| Crystal | Symmetry | System | experiment | Method | Remark | Result |
|---|---|---|---|---|---|---|
| Al2CuO4 | No. 141 | calculated at 600 K | - | r2SCAN | - | percentage ratio of third-order to harmonic forces under classical thermal sampling 19; percentage share of four-phonon interactions in the scattering of heat-conducting phonons 16; coherences' conductivity κ_C as a percentage of total lattice thermal conductivity 32 |
| S5Sb3Tl | No. 14 | - | - | r²SCAN+rVV10 | - | sulfur 3p occupation number per atom 4.6; occupied S 3p band center relative to the valence band maximum -2.39 eV |
| IrPTe | No. 198 | constrained to the IrAsTe lattice | - | HSE06 | - | calculated smallest valence-to-conduction band gap at the same k-point 2.168 eV |
| Cl2Ni3O10Se4 | No. 12 | - | - | r²SCAN+U | - | high-frequency edge of the phonon DOS 908 cm-1; highest long-wavelength LO phonon frequency ω_LO 905 cm-1; centroid of the phonon DOS 331 cm-1; Debye characteristic temperature from the first moment of the phonon spectrum 635 K; maximum phonon gap 69 cm-1; ZPE 61.5 meV/atom |
| GaInO4Zn | No. 10 | Sn–vacancy complex (Sn_Ga–V_In), alloy with ordered site occupancy | - | HSE06 | Sn_Ga–v_In(-1) can rearrange into a lower defect; Sn_Ga–v_In(-2) can rearrange into a lower defect; Sn_Ga–v_In can rearrange into a lower defect | transition level ε(−/2−) measured from the VBM 1.20 eV; transition level ε(−/2−) measured down from the CBM 1.79 eV |
| BSe4Y5 | No. 87 | - | - | r2SCAN | - | elastic stiffness C16 15.4 GPa |
| CsLi2Sb | No. 59 | - | - | r²SCAN+rVV10 | - | energy above the ground-state hull 0.0 meV/atom; E_coh 2.41 eV/atom; calculated density 3.56 g/cm³; ΔE_f with SOC -0.704 eV/atom |
| La4PSiTe2 | No. 10 | - | - | r²SCAN+rVV10 | - | dip position in the reflection spectrum 630 nm; R_min at the reflectivity dip 26 % |
| B2Ba3N4(011) | No. 19 | outermost layer half a plane of Ba2N2, subsurface Ba, from the bulk band edges | - | r2SCAN | - | surface ionization potential (IP) 3.00 eV |
| AgGaTe4Zn2 | No. 121 | n-type conduction | - | HSE06 + spin-orbit coupling | - | maximum S²σ/τ at 300 K for abs(S) ≥ 100 μV/K 1.3 ×10¹⁰ W/(m K² s); maximum S²σ/τ at 600 K for abs(S) ≥ 100 μV/K 3.6 ×10¹⁰ W/(m K² s) |
| YRh2 | Fd-3m | - | volume = 17.49 Å³/atom (diffraction) | r²SCAN+rVV10 | - | V/N 17.4 Å^3/atom |
| CLa2MgSn | No. 123 | - | - | r2SCAN | - | La-5d N(E_F) per eV per La atom 0.14; La-4f N(E_F) per eV per La atom 0.042; Sn-5s N(E_F) per eV per Sn atom 0.002; Sn-5p N(E_F) per eV per Sn atom 0.10; C-2p N(E_F) per eV per C atom 0.26 |
| B3Ca5FO9 | No. 8 | Be replacing B, Wyckoff position 4b at (0.42, 0.3, 0.05) | - | r²SCAN with HSE06 band edges | - | ZPL (e⁻ capture at q = 0) 4.74 eV; d_FC (electron capture, initial charge state 0) 1.78 eV; mean phonon energy E_ph for capture of an electron by the 0 charge state 71 meV; lower bound on the electron–phonon coupling strength (Huang–Rhys S) for electron capture at defect charge 0 25.2; PL peak position for radiative electron capture by the 0 charge state 2.96 eV |
| CuGe2MnSr | No. 5 | - | - | PBEsol | not the ground state | DOS near E_F (about ±0.4 eV) 0.578 states/eV per atom; spin polarisation near the Fermi level -11.82 %; largest local magnetic moment (spin contribution) 2.860 Bohr magnetons; relative energy E_rel (reference: I-4m2 ordering) 11.14 meV/atom |
| CdGe2O5 | No. 2 | - | - | r2SCAN | - | cadmium 4d occupation number per atom 9.9; occupied Cd 4d band center relative to the valence band maximum -6.32 eV; germanium 4s occupation number per atom 0.6; occupied Ge 4s band center relative to the valence band maximum -7.81 eV; germanium 4p occupation number per atom 1.0; occupied Ge 4p band center relative to the valence band maximum -4.71 eV |
| NiS5Si2 | No. 12 | - | - | r²SCAN+rVV10 | - | ΔE_f -0.54 eV/atom |
| Ba2SrSb2 | P21/c | - | - | r²SCAN+rVV10 | - | V/N 43.6 Å^3/atom |
| Ac2CsF7 | No. 65 | - | - | HSE06 | - | calculated minimum vertical gap between the valence and conduction bands 7.64 eV; calculated E_g^SOC 7.41 eV; calculated lowest direct bandgap including spin-orbit interaction 7.41 eV |
| Ba3P2S8 | No. 14 | - | - | r²SCAN+rVV10 shifted to the HSE06 gap | - | static index of refraction (electronic only) 2.22; high-frequency relative permittivity 4.94; refractive index at 589 nm 2.31; static electronic birefringence 0.027; birefringence value (Δn) at λ = 589 nm 0.033; Abbe no. 19 |
| α-cristobalite GeO2 | - | Cr replacing Ge | - | HSE06 | - | transition level ε(2+/+) measured from the VBM 0.31 eV; transition level ε(2+/+) measured down from the CBM 5.14 eV; transition level ε(+/0) measured from the VBM 1.99 eV; transition level ε(+/0) measured down from the CBM 3.46 eV; transition level ε(0/−) measured from the VBM 4.75 eV; transition level ε(0/−) measured down from the CBM 0.70 eV |
| Co4Ge5 | P21/m | - | - | r2SCAN | - | resistivity–mean free path product along the worst axis 103 ×10⁻¹⁶ Ω m² |
| amorphous Ta74Si18Ge8 oxide | - | - | - | r²SCAN+rVV10 | a learned potential made the glass | average BEC of Ge 3.88 e; average BEC of O -2.29 e; average BEC of Si 3.92 e; average BEC of Ta 5.96 e |
| ordered Ba0.25Sr0.75O | No. 221 | +1% equibiaxial strain in (001) | - | rigid-ion Morse (force field) | - | softest optical mode frequency at q = 0 (negative if unstable) 77.71 cm-1 |
| ordered HgTe0.25S0.75 | No. 31 | - | - | r²SCAN+rVV10 | - | V/N 27.7 Å^3/atom |